crystal, space group, theory, remark, result, observed
K6TeO6, R-3, r²SCAN, -, ΔE_hull 7 meV/atom; cohesive energy (E_coh) 3.40 eV per atom; crystallographic density Dx 3.30 g/cc; energy of formation including the spin-orbit interaction -1.517 eV per atom, -
silver hexafluorotitanate, P-31m, r²SCAN, -, ΔE_hull 0.0 meV/atom; cohesive energy (E_coh) 4.35 eV per atom; crystallographic density Dx 4.83 g/cc, -
V3OF5, C2/m, r²SCAN+U, -, ΔE_hull 31 meV/atom; crystallographic density Dx 4.10 g/cc, -
ordered InBr0.25Cl0.75, Pmn21, r²SCAN+rVV10, -, ΔE_hull 31 meV/atom; cohesive energy (E_coh) 2.91 eV per atom; crystallographic density Dx 4.43 g/cc, -
Ce2C2Cl, C2/c, r²SCAN, "One compound that might be among its lowest competing phases, Ce18C18Cl11 (from the Materials Project, space group P-1, with 47 atoms in its primitive cell), went uncalculated, so the energy above the hull may be too low", ΔE_hull 0.0 meV/atom, -
CsTlGeSe2S, P-1, r²SCAN+rVV10, -, ΔE_hull 0.0 meV/atom; cohesive energy (E_coh) 3.41 eV per atom; crystallographic density Dx 5.17 g/cc; energy of formation including the spin-orbit interaction -0.772 eV per atom, -
Cs4CuAuP2, C2/m, r²SCAN+rVV10, -, ΔE_hull 0.0 meV/atom; cohesive energy (E_coh) 2.78 eV per atom; crystallographic density Dx 5.43 g/cc; energy of formation including the spin-orbit interaction -0.509 eV per atom, -
NaNiF4, P21/c, r²SCAN+U, -, ΔE_hull 14 meV/atom; crystallographic density Dx 3.66 g/cc, -
Sr4CdF10, I4/m, r²SCAN, -, ΔE_hull 14 meV/atom; cohesive energy (E_coh) 5.01 eV per atom; crystallographic density Dx 4.66 g/cc, -
Zn9Mn3(PO4)8, P-1, r²SCAN+U, -, ΔE_hull 1 meV/atom; crystallographic density Dx 3.85 g/cc, -
FrPdIO6, P312, r²SCAN, -, ΔE_hull 0.0 meV/atom; crystallographic density Dx 5.65 g/cc; energy of formation including the spin-orbit interaction -0.698 eV per atom, -
Co(C2H8N2)(C2O4), P-1, r²SCAN+rVV10, -, ΔE_hull 104 meV/atom; cohesive energy (E_coh) 4.59 eV per atom; crystallographic density Dx 2.16 g/cc, -
wurtzstannite Cu2MnGeS4, -, r²SCAN, -, ΔE_hull 0.0 meV/atom; cohesive energy (E_coh) 3.93 eV per atom; crystallographic density Dx 4.18 g/cc, "density = 4.11 g/cm³ (orthorhombic, X-ray density)"
KMgCo2Cl8, P-1, r²SCAN+U+rVV10, -, ΔE_hull 101 meV/atom; crystallographic density Dx 2.67 g/cc, -
high-temperature germanium(IV) sulfide, -, r²SCAN+rVV10, -, ΔE_hull 8 meV/atom; cohesive energy (E_coh) 3.80 eV per atom; crystallographic density Dx 2.93 g/cc, density = 2.935 g/cm³ (α (high-temperature form)); GeS2 (phase not stated): cohesive energy = 3.63 eV per atom (heats of formation)
LiSr2PuO6, P21/c, r²SCAN+U, -, ΔE_hull 0.0 meV/atom; crystallographic density Dx 6.41 g/cc, -
NaFeCl14, P1, r²SCAN+rVV10, -, ΔE_hull 104 meV/atom; cohesive energy (E_coh) 2.11 eV per atom; crystallographic density Dx 2.32 g/cc, -
C2H7B7ClIP2, P21/c, r²SCAN+rVV10, -, ΔE_hull 207 meV/atom; cohesive energy (E_coh) 4.43 eV per atom; crystallographic density Dx 2.11 g/cc; energy of formation including the spin-orbit interaction -0.143 eV per atom, -
Sr3Mg2Cu2Sb4, P-3m1, r²SCAN+rVV10, -, ΔE_hull 11 meV/atom; cohesive energy (E_coh) 3.49 eV per atom; crystallographic density Dx 5.09 g/cc; energy of formation including the spin-orbit interaction -0.865 eV per atom, -
SrAl2Te4, I422, r²SCAN+rVV10, -, ΔE_hull 13 meV/atom; cohesive energy (E_coh) 3.76 eV per atom; crystallographic density Dx 4.69 g/cc; energy of formation including the spin-orbit interaction -0.976 eV per atom, -
MgVCl4, P2/m, r²SCAN+U+rVV10, -, ΔE_hull 0.0 meV/atom; crystallographic density Dx 2.75 g/cc, -
Al2(CN2)3, R-3c, r²SCAN, -, ΔE_hull 70 meV/atom; cohesive energy (E_coh) 5.87 eV per atom; crystallographic density Dx 2.47 g/cc, -
PbMnPuO5, P-1, r²SCAN+U, -, ΔE_hull 261 meV/atom; crystallographic density Dx 7.74 g/cc, -
ferrous hydroxychloride, C2/m, r²SCAN+U, -, ΔE_hull 0.0 meV/atom; crystallographic density Dx 3.20 g/cc, -